DFT results

We ran r²SCAN+rVV10 on α-quartz-type BPO4 and found that its volume is 9.4 Å³/atom. In the lab, it shows a volume of 9.48 Å³/atom (diffraction).

We ran r²SCAN on Na2ZnSi2O6 in C2/c and found that its volume is 13.1 Å³/atom. When it is measured, the volume is 12.91 Å³/atom (293 K, diffraction).

When ordered Zr0.5Ti0.5Ni in R-3m is calculated with r²SCAN, the volume is 15.3 Å³/atom.

When Fe1 Ga1 S7 Sm3 in P6_3 is calculated with r²SCAN, the volume is 21.4 Å³/atom. As measured, it has a volume of 21.08 Å³/atom (293 K, diffraction).

When Cu6Zn2Sn in C2/m is calculated with r²SCAN, the volume is 13.2 Å³/atom.

We ran r²SCAN+U on Ni3 O16 Te3 Ti2 in Cm and found that its volume is 12.1 Å³/atom.

When Dy1 S6 Ta3 in P6_322 is calculated with r²SCAN, the volume is 20.0 Å³/atom.

When H7 Na5 O18 S4 in P-1 is calculated with r²SCAN, the volume is 10.8 Å³/atom.

We ran r²SCAN on Fe3 Ge4 Ni17 in P-62m and found that its volume is 11.1 Å³/atom.

When C1 Cu1 Ir1 Y2 in P4/mmm is calculated with MS0, the volume is 18.7 Å³/atom.

When eta-Hf3N2 is calculated with r²SCAN, the volume is 13.9 Å³/atom.

We ran r²SCAN on Ni2Sn5 in I4/mmm and found that its volume is 21.4 Å³/atom.

When normal spinel MgAl2O4 is calculated with revPBE+D3, the volume is 9.5 Å³/atom. Experimentally, it has a volume of 9.42 Å³/atom (diffraction).

When Ge2 Mg1 O4 Sn1 in I4mm is calculated with rVV10, the volume is 16.4 Å³/atom.

We ran HSE06+D3(BJ) on ordered SnS0.5Te1.5 in Cm and found that its volume is 32.8 Å³/atom.

When Cs1 Na2 Nb1 O4 in I-42m is calculated with PET-MAD-S 1.6 (machine-learned potential), the volume is 17.8 Å³/atom.

We ran GGA-PBEsol on TaCuIrAl in Pmmm and found that its volume is 14.6 Å³/atom.

We ran vdW-DF-C09 on SrCuPb in P63/mmc and found that its volume is 25.9 Å³/atom.

When ordered Cd0.5Hg0.5Se0.75S0.25 in C2 is calculated with vdW-DF3-opt2, the volume is 28.5 Å³/atom.

We ran r²SCAN+rVV10 on C15H16BrNO5 in P-1 and found that its volume is 9.9 Å³/atom.

We ran r²SCAN on Hg1 K2 Sn1 in Cmcm and found that its volume is 37.6 Å³/atom.

When Ga1 Ni1 Ta1 in F-43m is calculated with r²SCAN, the volume is 15.4 Å³/atom.

We ran r²SCAN+U on As1 Ni1 O2 in P1 and found that its volume is 13.4 Å³/atom.

We ran SevenNet-l3i5 (machine-learned potential) on Cd1 Pb1 Se2 in P3m1 (P = 8 GPa) and found that its volume is 28.8 Å³/atom.